Calculated properties

With DFT (PBEsol), we obtain for wurtzite AlN (P63mc) (at 20 GPa) (remark: without LO-TO splitting) a highest Γ-point phonon frequency of 787 1/cm. As measured, AlN (F-43m) has a highest zone-centre phonon of 646 cm⁻¹ (film, infrared spectroscopic ellipsometry).

Calculations on N2SrZn2 (#164) with DFT (r2SCAN) (remark: without LO-TO splitting) yield a highest Γ-point phonon frequency of 472 1/cm.